When CdS (Cmc2₁) is calculated with PET-OMAD-S (machine-learned potential), the G_VRH is 16.58 GPa, the aggregate Young's modulus Y (VRH) is 45.57 GPa, the maximum zone-centre vibrational frequency of the computational cell is 293.9 cm^-1, the ν_VRH is 0.374, the longitudinal wave velocity of the polycrystalline aggregate is 4.120 km/s and the v_t (polycrystal) is 1.850 km/s. In the lab, CdS (P63mc) shows a longitudinal speed of sound of 4.47 km/s and a transverse speed of sound of 1.76 km/s. In the lab, CdS (hexagonal, P63mc) shows a shear modulus of 15 GPa (293 K, polycrystal average from single-crystal data), a Young's modulus of 42 GPa (polycrystal, 293 K) and a Poisson's ratio of 0.38 (polycrystal, 293 K).

When GaAl3As4 (P-43m) is calculated with DFT-PBEsol, the G_VRH is 40.05 GPa, the aggregate Young's modulus Y (VRH) is 101.2 GPa, the elastic stiffness constant C11 is 107.7 GPa, the elastic stiffness constant C12 is 53.25 GPa and the elastic stiffness constant C44 is 51.87 GPa.

We ran DFT-PBEsol on LiMgAs (F4̄3m) and found that its G_VRH is 37.36 GPa, its aggregate Young's modulus Y (VRH) is 89.40 GPa, its elastic stiffness constant C11 is 96.71 GPa, its elastic stiffness constant C12 is 25.24 GPa, its elastic stiffness constant C44 is 38.49 GPa and its maximum zone-centre vibrational frequency of the computational cell is 406.5 cm^-1.

We ran DFT (LDA) on CsRbI₂ (P4/mmm) and found that its G_VRH is 5.58 GPa, its aggregate Young's modulus Y (VRH) is 14.77 GPa, its maximum zone-centre vibrational frequency of the computational cell is 87.54 cm^-1, its ν_VRH is 0.324, its longitudinal wave velocity of the polycrystalline aggregate is 2.303 km/s and its v_t (polycrystal) is 1.176 km/s.

We ran DFT-PBEsol on cubic InN and found that its G_VRH is 52.69 GPa, its aggregate Young's modulus Y (VRH) is 139.9 GPa, its elastic stiffness constant C11 is 172.4 GPa, its elastic stiffness constant C12 is 116.4 GPa, its elastic stiffness constant C44 is 80.33 GPa and its maximum zone-centre vibrational frequency of the computational cell is 560.5 cm^-1.

When B1 PbSe is calculated with DFT-PBEsol, the G_VRH is 29.49 GPa, the aggregate Young's modulus Y (VRH) is 74.78 GPa, the elastic stiffness constant C11 is 135.5 GPa, the elastic stiffness constant C12 is 12.86 GPa, the elastic stiffness constant C44 is 17.18 GPa and the maximum zone-centre vibrational frequency of the computational cell is 91.70 cm^-1. Experimentally, it has a shear modulus of 25.3 GPa (300 K, ultrasonic pulse-echo), a Young's modulus of 66.9 GPa (clausthalite), a C11 of 123.7 GPa (rock salt, 298 K), a C12 of 19.3 GPa (rock salt, 298 K) and a C44 of 16.42 GPa (rock salt, 195.8 K).

We ran PET-OMAD-S (machine-learned potential) on CdZnSe2 (P3m1) and found that its G_VRH is 19.68 GPa, its aggregate Young's modulus Y (VRH) is 52.79 GPa, its elastic stiffness constant C11 is 79.94 GPa, its elastic stiffness constant C12 is 43.52 GPa, its elastic stiffness constant C13 is 37.82 GPa and its elastic stiffness constant C33 is 100.9 GPa.

We ran DFT-PBEsol on GaSb and found that its G_VRH is 31.02 GPa, its aggregate Young's modulus Y (VRH) is 77.52 GPa, its elastic stiffness constant C11 is 80.85 GPa, its elastic stiffness constant C12 is 36.96 GPa, its elastic stiffness constant C44 is 39.11 GPa and its ν_VRH is 0.250. Experiment gives it a shear modulus of 34 GPa (polycrystal, 298 K), a Young's modulus of 76 GPa (sphalerite), a C11 of 88.5 GPa (ZnS type, single crystal, adiabatic), a C12 of 40.4 GPa (cubic, 298 K), a C44 of 43.2 GPa (cubic) and a Poisson's ratio of 0.248 (isotropic average of measured elastic constants).

We ran DFT-PBEsol on MgZnSSe (P3m1) and found that its G_VRH is 21.27 GPa, its aggregate Young's modulus Y (VRH) is 57.06 GPa, its elastic stiffness constant C11 is 88.72 GPa, its elastic stiffness constant C12 is 46.20 GPa and its elastic stiffness constant C13 is 40.21 GPa.

When K₂Te (Fm3̄m) is calculated with DFT-PBEsol, the G_VRH is 6.97 GPa, the aggregate Young's modulus Y (VRH) is 17.98 GPa, the elastic stiffness constant C11 is 24.07 GPa, the elastic stiffness constant C12 is 9.40 GPa and the elastic stiffness constant C44 is 6.73 GPa.

We ran DFT-PBEsol on zinc-blende BP (F-43m) (-0.75% uniaxial strain along [111]) and found that its G_VRH is 165.4 GPa, its aggregate Young's modulus Y (VRH) is 376.6 GPa, its strain energy per atom is 1.009 meV/atom, its uniaxial tensile stress (negative in compression) is -3.148 GPa and its ν_VRH is 0.138. In the lab, unstrained BP (F-43m) shows a shear modulus of 136 GPa, a Young's modulus of 324 GPa and a Poisson's ratio of 0.19.

We ran PET-OMAD-S (machine-learned potential) on NaNbO₃ (R3c) and found that its G_VRH is 52.55 GPa, its aggregate Young's modulus Y (VRH) is 136.2 GPa, its elastic stiffness constant C11 is 203.9 GPa, its elastic stiffness constant C12 is 72.74 GPa, its elastic stiffness constant C13 is 64.25 GPa and its elastic stiffness constant C33 is 190.1 GPa.

We ran PET-OMAD-S (machine-learned potential) on YRu₃B₂ (P6/mmm) and found that its G_VRH is 97.38 GPa, its aggregate Young's modulus Y (VRH) is 255.4 GPa, its elastic stiffness constant C11 is 345.5 GPa, its elastic stiffness constant C12 is 191.1 GPa, its elastic stiffness constant C13 is 144.7 GPa and its elastic stiffness constant C33 is 381.1 GPa.

When MgO is calculated with DFT-PBE, the G_VRH is 117.8 GPa, the aggregate Young's modulus Y (VRH) is 280.1 GPa, the elastic stiffness constant C11 is 269.5 GPa, the elastic stiffness constant C12 is 89.94 GPa, the elastic stiffness constant C44 is 141.4 GPa and the ν_VRH is 0.188. Experimentally, MgO (Fm-3m) has a shear modulus of 130 GPa (rock salt, 293 K), a Young's modulus of 310 GPa (at room temperature, on a single crystal), a C11 of 299 GPa (rock salt, single crystal, 300 K, rectangular parallelepiped resonance), a C12 of 95.36 GPa, a C44 of 148 GPa (periclase, single crystal, 298 K) and a Poisson's ratio of 0.18 (rock salt, 293 K).

When Nowotny–Juza LiZnP (under 6 GPa) is calculated with DFT-PBEsol, the G_VRH is 63.31 GPa, the aggregate Young's modulus Y (VRH) is 155.5 GPa, the elastic stiffness constant C11 is 165.7 GPa, the elastic stiffness constant C12 is 60.29 GPa and the elastic stiffness constant C44 is 71.56 GPa.

When δ-HAlO₂ (Pmn2₁) is calculated with DFT-PBEsol, the G_VRH is 151.3 GPa, the aggregate Young's modulus Y (VRH) is 354.6 GPa, the ν_VRH is 0.172, the longitudinal wave velocity of the polycrystalline aggregate is 10.35 km/s and the v_t (polycrystal) is 6.520 km/s. Measurements on it find a shear modulus of 145.2 GPa (single crystal, Brillouin scattering), a longitudinal speed of sound of 10.04 km/s (single crystal, 295 K, Brillouin scattering) and a transverse speed of sound of 6.41 km/s (single crystal, 295 K, Brillouin scattering).

We ran PET-OMAD-S (machine-learned potential) on AgAuHgSiTe₄ (I4̄) and found that its G_VRH is 14.14 GPa, its aggregate Young's modulus Y (VRH) is 38.70 GPa, its maximum zone-centre vibrational frequency of the computational cell is 329.7 cm^-1, its mixing enthalpy with respect to I4̄2m Ag₂HgSiTe₄ and I4̄2m Au₂HgSiTe₄ is 1.346 meV/atom, its ν_VRH is 0.369 and its longitudinal wave velocity of the polycrystalline aggregate is 3.102 km/s.

When Sc₃GaN₄ (I4/mmm) is calculated with PET-OMAD-S (machine-learned potential), the G_VRH is 146.7 GPa, the aggregate Young's modulus Y (VRH) is 353.6 GPa, the elastic stiffness constant C11 is 373.4 GPa, the elastic stiffness constant C12 is 94.85 GPa, the elastic stiffness constant C13 is 122.3 GPa and the elastic stiffness constant C33 is 377.4 GPa.

When InGaN₂ (R3̄m) (uniaxially strained by +3% along [0001]) is calculated with DFT-PBEsol, the G_VRH is 85.98 GPa, the aggregate Young's modulus Y (VRH) is 223.1 GPa, the elastic stiffness constant C11 is 321.8 GPa, the elastic stiffness constant C12 is 163.4 GPa and the elastic stiffness constant C13 is 71.06 GPa.

We ran DFT-PBEsol on GaAs (uniaxially strained by -1% along [110]) and found that its G_VRH is 43.18 GPa, its aggregate Young's modulus Y (VRH) is 107.9 GPa, its strain energy per atom is 0.906 meV/atom, its ν_VRH is 0.249 and its longitudinal wave velocity of the polycrystalline aggregate is 4.929 km/s. Experimentally, unstrained GaAs (F-43m) has a shear modulus of 46.6 GPa, a Young's modulus of 117 GPa, a Poisson's ratio of 0.24 and a longitudinal speed of sound of 5.2 km/s (293 K).

We ran bond-order (force field) on zinc-blende CdSe (F-43m) and found that its G_VRH is 18.51 GPa, its aggregate Young's modulus Y (VRH) is 49.69 GPa, its elastic stiffness constant C11 is 70.57 GPa, its elastic stiffness constant C12 is 43.50 GPa, its elastic stiffness constant C44 is 22.82 GPa and its maximum zone-centre vibrational frequency of the computational cell is 227.3 cm^-1. Measurements on CdSe (F-43m) find a Young's modulus of 53 GPa (film, on GaSb (211)B substrate, nanoindentation). Measurements on CdSe (P63mc) find a shear modulus of 15 GPa (polycrystal, 298 K).

When w-BN is calculated with DFT-PBEsol, the G_VRH is 389.6 GPa, the aggregate Young's modulus Y (VRH) is 875.0 GPa, the total energy per atom referenced to the zinc-blende (B3) structure is 17.02 meV/atom, the ν_VRH is 0.123 and the estimated Vickers hardness (empirical correlation) is 58.82 GPa. Measurements on it find a Knoop hardness of 3400 kgf/mm² (wurtzite). Measurements on BN (cubic, F-43m) find a shear modulus of 409 GPa (isotropic average) and a Poisson's ratio of 0.121 (298 K, isotropic aggregate average from single-crystal elastic constants). Measurements on BN (hexagonal, P63/mmc) find a Young's modulus of 35 GPa (ceramic, hot-pressed, perpendicular direction).

We ran PET-OMat-S+D3(BJ) (machine-learned potential) on In4AlP3Sb2 (Cm) and found that its G_VRH is 26.71 GPa and its aggregate Young's modulus Y (VRH) is 68.95 GPa.

We ran PET-OMAD-S (machine-learned potential) on rock-salt NaBr (Fm3̄m) (under 2 GPa) and found that its G_VRH is 15.13 GPa, its aggregate Young's modulus Y (VRH) is 38.96 GPa, its elastic stiffness constant C11 is 66.81 GPa, its elastic stiffness constant C12 is 12.37 GPa, its elastic stiffness constant C44 is 9.99 GPa and its ν_VRH is 0.287. In experiments on NaBr (Fm-3m) at ambient pressure, the Young's modulus is 29 GPa and the C12 is 10.01 GPa (300 K). In experiments on NaBr (NaCl structure, Fm-3m) at ambient pressure, the C11 is 40.12 GPa (single crystal, 298 K, adiabatic, ultrasonic). In experiments on NaBr (NaCl type, Fm-3m) at ambient pressure, the C44 is 9.9 GPa (single crystal, 298 K). In experiments on NaBr (rock salt, Fm-3m) at ambient pressure, the shear modulus is 11.57 GPa (295 K, Hill average of single-crystal constants, ultrasonic pulse) and the Poisson's ratio is 0.254 (300 K, Hill average of single-crystal elastic constants, ultrasonic pulse).